First-principles data

Q: What does r2SCAN shifted to the HSE06 gap give for tetragonal Lu2MoO6 [I41/acd]?
A: The long-wavelength limit of the optical refractive index n∞ is 2.18, the optical permittivity ε_opt is 4.74, the index of refraction at 589 nm is 2.24, the long-wavelength birefringence is 0.092, the birefringence at a wavelength of 589 nm is 0.104 and the Abbe number Vd is 24.

Q: What does r2SCAN+rVV10 shifted to the HSE06 gap give for Hg(PF6)I [P1]?
A: The long-wavelength limit of the optical refractive index n∞ is 1.84, the optical permittivity ε_opt is 3.38, the index of refraction at 589 nm is 1.94, the long-wavelength birefringence is 0.624, the birefringence at a wavelength of 589 nm is 0.828 and the threshold energy for direct absorption of 1 per micrometer is 3.42 eV.

Q: What does r2SCAN+rVV10 shifted to the HSE06 gap give for C7H5Cl2NO [Cc]?
A: The long-wavelength limit of the optical refractive index n∞ is 1.80, the optical permittivity ε_opt is 3.23, the index of refraction at 589 nm is 1.85, the long-wavelength birefringence is 0.447, the birefringence at a wavelength of 589 nm is 0.495 and the Abbe number Vd is 21.

Q: What does r2SCAN+rVV10 shifted to the HSE06 gap give for monoclinic AgLaSe4Sr2 [P2/m]?
A: The long-wavelength limit of the optical refractive index n∞ is 2.42, the optical permittivity ε_opt is 5.87, the index of refraction at 589 nm is 2.60, the long-wavelength birefringence is 0.042, the birefringence at a wavelength of 589 nm is 0.053 and the threshold energy for direct absorption of 1 per micrometer is 2.87 eV.

Task: estimate the r2SCAN shifted to the HSE06 gap result for O2Ti(B) [C2/m].
Answer: long-wavelength limit of the optical refractive index n∞ 2.22, optical permittivity ε_opt 4.94, index of refraction at 589 nm 2.30, long-wavelength birefringence 0.079, birefringence at a wavelength of 589 nm 0.089 and Abbe number Vd 21
Experiment gives TiO2 (phase not stated) a refractive index of 2.9 (at 488 nm, 298 K). Experiment gives TiO2 (rutile, P42/mnm) an electronic permittivity of 7.37 (weighted mean over directions) and a size of the birefringence of 0.287 (visible).

Task: estimate the r2SCAN+rVV10 shifted to the HSE06 gap result for triclinic Br8Cu2SnTl [P-1].
Answer: long-wavelength limit of the optical refractive index n∞ 2.36, optical permittivity ε_opt 5.56, index of refraction at 589 nm 2.11, long-wavelength birefringence 0.515, birefringence at a wavelength of 589 nm 0.475 and threshold energy for direct absorption of 1 per micrometer 0.93 eV

Task: estimate the r2SCAN+rVV10 shifted to the HSE06 gap result for triclinic (H3O)C2O2Cl2F·5H2O [P-1].
Answer: long-wavelength limit of the optical refractive index n∞ 1.52, optical permittivity ε_opt 2.30, index of refraction at 589 nm 1.53, long-wavelength birefringence 0.071, birefringence at a wavelength of 589 nm 0.076 and Abbe number Vd 63

Task: estimate the r2SCAN shifted to the HSE06 gap result for monoclinic F6Fr5Rb [C2/m].
Answer: long-wavelength limit of the optical refractive index n∞ 1.57, optical permittivity ε_opt 2.46, index of refraction at 589 nm 1.58, long-wavelength birefringence 0.001, birefringence at a wavelength of 589 nm 0.001 and Abbe number Vd 70

Q: What does r2SCAN shifted to the HSE06 gap give for Na4MgH6 [Cc]?
A: The long-wavelength limit of the optical refractive index n∞ is 1.65, the optical permittivity ε_opt is 2.71, the index of refraction at 589 nm is 1.70, the long-wavelength birefringence is 0.008, the birefringence at a wavelength of 589 nm is 0.010 and the Abbe number Vd is 18.

Task: estimate the r2SCAN+rVV10 shifted to the HSE06 gap result for triclinic AlCdCl4 [P-1].
Answer: long-wavelength limit of the optical refractive index n∞ 1.81, optical permittivity ε_opt 3.28, index of refraction at 589 nm 1.86, long-wavelength birefringence 0.097, birefringence at a wavelength of 589 nm 0.134 and Abbe number Vd 21

Task: estimate the r2SCAN+rVV10 shifted to the HSE06 gap result for Rb2NpCl8 [P-1].
Answer: long-wavelength limit of the optical refractive index n∞ 1.72, optical permittivity ε_opt 2.94, index of refraction at 589 nm 1.75, long-wavelength birefringence 0.192, birefringence at a wavelength of 589 nm 0.220 and Abbe number Vd 29

Task: estimate the r2SCAN+rVV10 shifted to the HSE06 gap result for monoclinic HRbSi [P21/m].
Answer: long-wavelength limit of the optical refractive index n∞ 2.55, optical permittivity ε_opt 6.49, index of refraction at 589 nm 3.24, long-wavelength birefringence 0.742, birefringence at a wavelength of 589 nm 1.934 and threshold energy for direct absorption of 1 per micrometer 1.45 eV

Task: estimate the r2SCAN shifted to the HSE06 gap + SOC result for monoclinic BiCa2F [P21/c].
Answer: long-wavelength limit of the optical refractive index n∞ 2.90, optical permittivity ε_opt 8.41, index of refraction at 589 nm 3.57, long-wavelength birefringence 0.108, birefringence at a wavelength of 589 nm 0.412 and threshold energy for direct absorption of 1 per micrometer 1.34 eV

Task: estimate the r2SCAN+rVV10 shifted to the HSE06 gap result for PbMgGe2Cl8 [P-1].
Answer: long-wavelength limit of the optical refractive index n∞ 1.98, optical permittivity ε_opt 3.92, index of refraction at 589 nm 2.04, long-wavelength birefringence 0.073, birefringence at a wavelength of 589 nm 0.080 and Abbe number Vd 22

Task: estimate the r2SCAN shifted to the HSE06 gap result for monoclinic AuLaOS [P21].
Answer: long-wavelength limit of the optical refractive index n∞ 2.25, optical permittivity ε_opt 5.06, index of refraction at 589 nm 2.36, long-wavelength birefringence 0.105, birefringence at a wavelength of 589 nm 0.109 and Abbe number Vd 15

Task: estimate the r2SCAN+rVV10 shifted to the HSE06 gap result for monoclinic C2H3KS3 [P21/c].
Answer: long-wavelength limit of the optical refractive index n∞ 1.90, optical permittivity ε_opt 3.60, index of refraction at 589 nm 1.98, long-wavelength birefringence 0.270, birefringence at a wavelength of 589 nm 0.330 and Abbe number Vd 14

Task: estimate the r2SCAN+rVV10 shifted to the HSE06 gap result for orthorhombic MnRbScTe3 [Cmcm].
Answer: long-wavelength limit of the optical refractive index n∞ 2.69, optical permittivity ε_opt 7.22, index of refraction at 589 nm 3.39, long-wavelength birefringence 0.320, birefringence at a wavelength of 589 nm 0.874 and threshold energy for direct absorption of 1 per micrometer 2.03 eV

Task: estimate the r2SCAN shifted to the HSE06 gap result for Cu3Ga2(SeO3)6 [P21/c].
Answer: long-wavelength limit of the optical refractive index n∞ 1.91, optical permittivity ε_opt 3.64, index of refraction at 589 nm 1.95, long-wavelength birefringence 0.059, birefringence at a wavelength of 589 nm 0.055 and Abbe number Vd 24

Task: estimate the r2SCAN shifted to the HSE06 gap result for monoclinic O8Pt3Zn2 [C2/m].
Answer: long-wavelength limit of the optical refractive index n∞ 2.42, optical permittivity ε_opt 5.88, index of refraction at 589 nm 2.55, long-wavelength birefringence 0.256, birefringence at a wavelength of 589 nm 0.294 and Abbe number Vd 14

Q: What does r2SCAN shifted to the HSE06 gap give for orthorhombic BaCuLaO6Ti [Pmma]?
A: The long-wavelength limit of the optical refractive index n∞ is 2.81, the optical permittivity ε_opt is 7.88, the index of refraction at 589 nm is 3.89, the long-wavelength birefringence is 0.176, the birefringence at a wavelength of 589 nm is 0.984 and the threshold energy for direct absorption of 1 per micrometer is 1.87 eV.

Task: estimate the r2SCAN shifted to the HSE06 gap result for hexagonal CdH4KLi [P63].
Answer: long-wavelength limit of the optical refractive index n∞ 1.72, optical permittivity ε_opt 2.95, index of refraction at 589 nm 1.76, long-wavelength birefringence 0.007, birefringence at a wavelength of 589 nm 0.008 and Abbe number Vd 22

Task: estimate the r2SCAN+rVV10 shifted to the HSE06 gap result for orthorhombic CuFrMgSe2 [Cmme].
Answer: long-wavelength limit of the optical refractive index n∞ 2.13, optical permittivity ε_opt 4.55, index of refraction at 589 nm 2.22, long-wavelength birefringence 0.044, birefringence at a wavelength of 589 nm 0.054 and Abbe number Vd 17

Q: What does r2SCAN shifted to the HSE06 gap + SOC give for monoclinic F3Xe [P21/c]?
A: The long-wavelength limit of the optical refractive index n∞ is 1.73, the optical permittivity ε_opt is 3.00, the index of refraction at 589 nm is 1.77, the long-wavelength birefringence is 0.157, the birefringence at a wavelength of 589 nm is 0.168 and the Abbe number Vd is 28.

Task: estimate the r2SCAN shifted to the HSE06 gap result for monoclinic NdO4Ta [P21/c].
Answer: long-wavelength limit of the optical refractive index n∞ 2.08, optical permittivity ε_opt 4.34, index of refraction at 589 nm 2.13, long-wavelength birefringence 0.039, birefringence at a wavelength of 589 nm 0.040 and Abbe number Vd 35
When NdO4Ta (M-type fergusonite, I2/a, C2/c) is measured, the electronic permittivity is 4.57 (ceramic, 300 K, infrared reflectivity fit).